Simulation summary

[LDA+SOC] PbCl4 (space group C2/c, #15), at 1.5 GPa: volume per atom = 24.6 A^3/atom [expt.: PbCl4 (C2/c) at ambient pressure: volume = 30.40 Å³/atom (150 K, diffraction)]
[DFT-r2SCAN] Y4AsSe3 (space group Pm-3m, #221), neutral vacancy on the As sublattice, As-rich: ΔE_f without atomic relaxation = 4.19 eV
[DFT-r2SCAN] CaPdPtGe2 (space group P4/nmm, #129): hyperbolic spectral bandwidth Δ(ħω) = 0.00 eV, mean interband ε″ (800–2500 nm) = 41
[r2SCAN+U] NiTeO4 (space group P21/c, #14) (remark: without LO-TO splitting): ω_max(Γ) = 767 cm⁻¹
[HSE06 with spin–orbit coupling] MgHgSn2P4 (space group I-4, #82): ratio of electrical conductivity to relaxation time at 900 K without doping = 0.0014 ×10¹⁸ per Ω m s
[DFT-r2SCAN] amorphous Al2O3–HfO2–La2O3 (44.6 mol% Al2O3, 46.2 mol% HfO2, 9.2 mol% La2O3) (remark: a learned potential made the glass): static k value = 13.711
[DFT-r2SCAN] Sc3Ni2Al (space group Fd-3m, #227): number of interstitial electrons per formula unit = 0.66
[DFT-r2SCAN] Mg4NiIrIn2 (space group P-6m2, #187): Im ε_inter at ħω = 3 eV = 11, Im ε_inter at ħω = 5 eV = 5.8
[r2SCAN+rVV10] Y5PdTe4 (space group I4/m, #87): C11 = 115 GPa, C12 = 37.5 GPa, C13 = 21.9 GPa, C33 = 151 GPa, C44 = 19.7 GPa, C66 = 31.2 GPa
[DFT-HSE06] BaHf(PO4)2 (space group C2/m), Al on Hf's site (remark: further charges may be stable): acceptor ionization energy (0/-1) = 0.92 eV, (0/-1) level's depth below the conduction band minimum = 5.90 eV
[DFT-r2SCAN] Ti5VAu2 (space group P-4m2): maximum integrated spin magnetization within an atomic sphere = 1.63 μB
[DFT-HSE06] Fe7Mo6 mu phase (remark: doubtful): volume per atom = 13.8 A^3/atom